Simulation summary

Formula & Space group & Case & observed & Functional & Remark & Result \\
\hline
La3Pd2Al4 & C2/m & - & - & r2SCAN meta-GGA & - & Drude plasma energy ħΩ_p 2.91 eV; √⟨v_F²⟩ 3.31 ×10⁵ m/s; figure of merit ρ$_{0λ}$ 21.4 ×10⁻¹⁶ Ω m²; minimum plasma frequency 2.64 eV; plasma frequency along the direction where it is highest 3.05 eV; product of bulk resistivity and mean free path (ρ$_{0λ}$) along the optimal axis 20.3 ×10⁻¹⁶ Ω m² \\
LaY2Cu4Ga2 & C2/m & - & - & r2SCAN meta-GGA & - & ρλ along the worst axis 20.3 ×10⁻¹⁶ Ω m² \\
SrCaTi$_2$O$_6$ & Cmcm, No. 63 & - & - & HSE06 hybrid DFT & - & ε$_∞$ 5.07; index of refraction (n) 2.25; optical anisotropy Δn 0.026; below-gap reflectance 0.148; electronic polarizability α$_e$ 15.9 Å³ per formula unit \\
Cs$_2$Al$_2$As$_2$O$_7$ & Imm2, No. 44 & - & - & r2SCAN meta-GGA & - & n (E ∥ a) 1.690; refractive index for polarisation parallel to the b-axis 1.642; refractive index for light polarized along the c axis 1.679 \\
TlC$_6$OF$_5$ & P-1, No. 2 & conduction electrons & - & r2SCAN + SOC & - & S at carrier concentration 1e+18 cm⁻³ and T = 600 K -544 μV K⁻¹; S at carrier concentration 1e+19 cm⁻³ and T = 600 K -347 μV K⁻¹; S at carrier concentration 1e+20 cm⁻³ and T = 600 K -164 μV K⁻¹; S at carrier concentration 1e+21 cm⁻³ and T = 600 K -43 μV K⁻¹ \\
TaW5Mo & Fmm2 & - & - & r2SCAN+SOC & - & DOS within ~0.2 eV of E$_F$ 0.381 states/eV per atom \\
Fr$_2$KMnF$_6$ & I4/mmm, No. 139 & - & - & r2SCAN + SOC & - & orbital contribution to the Mn magnetic moment with spins oriented along the c axis -0.028 μ_B; orbital magnetic moment of manganese with spins along the a axis -0.005 μ_B \\
ZnSiN$_2$(010) deposited on rhombohedral Ga$_2$O$_3$(01-12) & - & - & - & r2SCAN+rVV10 & - & ideal work of separation 3.44 J/m²; shortest interfacial contact distance 1.69 Å; interface dipole (ID) 0.146 eV \\
Ni$_4$Pt$_2$Ga & P1, No. 1 & - & - & r2SCAN meta-GGA & - & shortest Ni–Ni distance 2.46 Å; Ni–Ga nearest-neighbor distance 2.51 Å; Ni–Pt nearest-neighbor distance 2.51 Å; Pt–Ga nearest-neighbor distance 2.53 Å \\
V$_7$Zn & R-3m, No. 166 & aluminum substituting for zinc (Al$_\text{Zn}$), 1/4 substitution & - & HSE06 hybrid DFT & - & DOS within ~0.4 eV of E$_F$ 0.758 states/eV per atom \\
Sn$_2$TaSe$_4$Te$_2$ & P3m1, No. 156 & - & - & rVV10 & - & C$_{33}$ 39.77 GPa; C$_{44}$ 7.64 GPa; ν$_{VRH}$ 0.311 \\
Fe$_2$AlB$_2$ & Cmmm, No. 65 & - & saturation moment per atom 0.5 μB (orthorhombic AlFe2B2 type, powder, SQUID magnetometry) & r2SCAN + SOC & - & magnetocrystalline anisotropy energy per unit volume 0.18 MJ/m³; magnetic anisotropy energy (MAE) 0.025 meV per magnetic atom; magnetocrystalline anisotropy field μ₀H_A 0.59 T; magnetic hardness parameter 0.62; theoretical limit of the magnetic energy product (BH)_max 118 kJ/m³; spin contribution to the magnetization 0.77 T \\
TlScPuBr$_6$ & P-31c, No. 163 & - & - & r2SCAN+U & - & principal component of the electric field gradient at the bromine site -10.8 ×10²¹ V/m²; electric field gradient asymmetry η at the bromine nucleus 0.87; absolute value of eQV_zz/h at the bromine nucleus 80.8 MHz; maximum bromine nuclear quadrupole resonance (NQR) frequency 45.2 MHz \\
M'-YTaO4 & P2/c & -1.5% biaxial strain in the (010) plane & - & GGA-PBEsol & - & strain energy 6.147 meV atom⁻¹; ⟨σ$_∥$⟩ (tension positive) -5.531 GPa \\
orthorhombic KCN & Pmmn, No. 59 & holes in the valence band & - & HSE06 + SOC & - & S at carrier concentration 1e+18 cm⁻³ and T = 300 K 661 μV K⁻¹; S at carrier concentration 1e+19 cm⁻³ and T = 300 K 463 μV K⁻¹; S at carrier concentration 1e+20 cm⁻³ and T = 300 K 269 μV K⁻¹; S at carrier concentration 1e+21 cm⁻³ and T = 300 K 108 μV K⁻¹ \\
WAlO$_4$ & Cmmm, No. 65 & - & - & r2SCAN-L & - & DOS within ~0.2 eV of E$_F$ 0.173 states/eV per atom \\
PbF$_2$(111) on top of triclinic HfZrO$_4$(001) [baddeleyite (001)] & - & - & - & r2SCAN+rVV10 with HSE06 band edges & - & valence-band offset (PbF$_2$ minus HfZrO$_4$) -0.343 eV; conduction-band offset (PbF$_2$ minus HfZrO$_4$) -0.283 eV \\
ScCoAs$_2$ & P4/nmm, No. 129 & - & - & r2SCAN + SOC & - & orbital contribution to the Co magnetic moment with spins oriented along the c axis 0.020 μ_B \\
SrMn2(PO4)2 & R-3 & - & - & r2SCAN+U & - & density of states effective mass for electrons 0.47 m_e; electron effective density of states (Nc) at room temperature 8.1e+18 cm⁻³; spacing of the two lowest conduction bands in the spin channel of the CBM 0.34 eV; hole mass 9.8 m_e; m$_{dh}$* 22 m_e; effective density of states in the valence band at room temperature 2.5e+21 cm⁻³ \\
Cs3SmF6 & C2/m & - & - & r2SCAN meta-GGA & 4f levels left out & energy above hull (E$_{hull}$) 17 meV atom⁻¹; mass density 4.48 g/cm3 \\
Cd4BeS5 & I-4 & electrons & - & r2SCAN + SOC & - & S at carrier concentration 1e+18 cm⁻³ and T = 300 K -286 μV K⁻¹; S at carrier concentration 1e+19 cm⁻³ and T = 300 K -116 μV K⁻¹; S at carrier concentration 1e+20 cm⁻³ and T = 300 K -31 μV K⁻¹ \\
Zr5Al3C & P63/mcm & (0001) surface & - & r2SCAN meta-GGA & - & workfunction 3.46 eV \\
BaGe$_2$O$_5$ & Cmce, No. 64 & neutral missing germanium atom (v$_\text{Ge}$), at (0, -0.0, 0.36), Wyckoff 8f, μ_Ge at the Ge-rich limit & - & r2SCAN meta-GGA & - & ΔM$_{tot}$ 0.0 μ_B \\
C$_{12}$H$_{17}$MnN$_3$ & P-1, No. 2 & - & - & r2SCAN+rVV10 shifted to the HSE06 gap & - & direct absorption edge (α = 1 μm⁻¹) 4.11 eV; calculated E$_{onset}$ − E$_g$ 0.02 eV; direct absorption edge (α = 10 μm⁻¹) 5.55 eV; direct absorption coefficient at 589 nm 0.00 per μm; limiting efficiency of a 0.5-micrometre-thick solar cell based on the direct absorption spectrum 0.0 % \\